First-principles data

Q: What does DFT-HSE06 give for RbMnP2O7 (P21/c)?
A: The calculated energy gap is 3.13 eV.

Q: What does DFT (LDA) give for InAlPBi (P3m1)?
A: The calculated energy gap is 0.00 eV.

Q: What does DFT-r2SCAN give for Mg8PtIn2 (Immm)?
A: The calculated energy gap is 0.00 eV.

Q: What does DFT-HSE06 give for C10H5ClO3 (P-1)?
A: The calculated energy gap is 3.86 eV.

Q: What does DFT-HSE06 give for Sr4As2HBr (R-3m)?
A: The calculated energy gap is 2.14 eV.

Task: estimate the PBEsol+D3 result for AgCuHgGeS4 (I-4) (remark: doubtful: the gap is so narrow that the bands may be crossed or inverted).
Answer: calculated energy gap 0.03 eV

Task: estimate the DFT-HSE06 result for a statistically disordered mixed crystal of Sr0.969Cr0.031O (Fm-3m).
Answer: calculated energy gap 2.90 eV

Task: estimate the DFT-HSE06 result for Na3In3SeS5 (P31m) (at 0.5 GPa).
Answer: calculated energy gap 2.79 eV

Task: estimate the DFT-HSE06 result for Rb2CuClF3 (Aea2).
Answer: calculated energy gap 4.60 eV

Q: What does LMBJ give for Se2S (C2) (+1.2% biaxial strain in the (010) plane)?
A: The calculated energy gap is 1.63 eV.

Task: estimate the DFT-r2SCAN result for Zr5Ge2Sb2 (Cmce).
Answer: calculated energy gap 0.00 eV

Q: What does DFT-HSE06 give for FePdSe4 (P21/c) (remark: doubtful)?
A: The calculated energy gap is 0.33 eV.

Task: estimate the PBEsol+D3 result for GeInSbSe (P3m1) (remark: doubtful: the gap is so narrow that the bands may be crossed or inverted).
Answer: calculated energy gap 0.14 eV

As measured, unstrained CaTiO3 (Pnma) has a band gap of 3.4 eV (ceramic, approximate).
Task: estimate the SCAN result for tetragonal CaTiO3 (I4/mcm) (-2.25% uniaxial strain along [001]).
Answer: calculated energy gap 2.75 eV

Q: What does DFT-HSE06 give for Rh3Ru (Pm-3m) (on the lattice of Rh3Co)?
A: The calculated energy gap is 0.00 eV.

Q: What does r²SCAN+rVV10 give for CsAg2BiCl6 (R3)?
A: The calculated energy gap is 2.85 eV.

Task: estimate the DFT (LDA) result for TaPd6Zn (P4/mmm).
Answer: calculated energy gap 0.00 eV

Q: What does r²SCAN+rVV10 give for RbZnScBr6 (P312)?
A: The calculated energy gap is 3.36 eV.

Q: What does DFT-r2SCAN give for Zr2Pd4Cu3 (C2/m)?
A: The calculated energy gap is 0.00 eV.

Task: estimate the PBEsol+DMFT result for CoReSe4 (Cmmm).
Answer: calculated energy gap 0.00 eV

Task: estimate the DFT-HSE06 result for the (11-20) surface of Zr3N2 (R3m) (8.0 Å film).
Answer: calculated energy gap 0.00 eV

Task: estimate the r²SCANh result for LiNb(BO3)2 (R-3).
Answer: calculated energy gap 4.72 eV

Measurements on unstrained V (Im-3m) find a band gap of 0 eV (a metal, no gap).
Q: What does DFT (LDA) give for vanadium (Im-3m) (+1.5% uniaxial strain along [111])?
A: The calculated energy gap is 0.00 eV.

Q: What does DFT-HSE06 give for AgCu2AsS4 (I-4)?
A: The calculated energy gap is 0.87 eV.

Q: What does r²SCAN+rVV10 give for Rb2VBrCl6 (C2)?
A: The calculated energy gap is 0.89 eV.

Q: What does DFT-HSE06 give for Ca2SeS (P4/mmm)?
A: The calculated energy gap is 3.18 eV.

Task: estimate the DFT-HSE06 result for Ca3AgHf3F20 (P63/m).
Answer: calculated energy gap 2.83 eV

Experiment gives unstrained BeTe (F-43m) a band gap of 2.8 eV (indirect).
Q: What does r²SCAN+D3(BJ) give for zincblende beryllium telluride (-1.2% biaxial strain in the (110) plane)?
A: The calculated energy gap is 2.14 eV.

Q: What does DFT-r2SCAN give for AgMgAsS3 (P213)?
A: The calculated energy gap is 2.49 eV.

Task: estimate the r²SCAN+D3 result for yttrium orthoaluminate (Pnma).
Answer: calculated energy gap 6.28 eV

Q: What does DFT-PBEsol give for CdAl4As4S (R3m) (+1.5% biaxial strain in the (0001) plane, other dimensions held)?
A: The calculated energy gap is 1.33 eV.

Task: estimate the DFT-r2SCAN result for Yb2Te4O11 (C2/c).
Answer: calculated energy gap 0.59 eV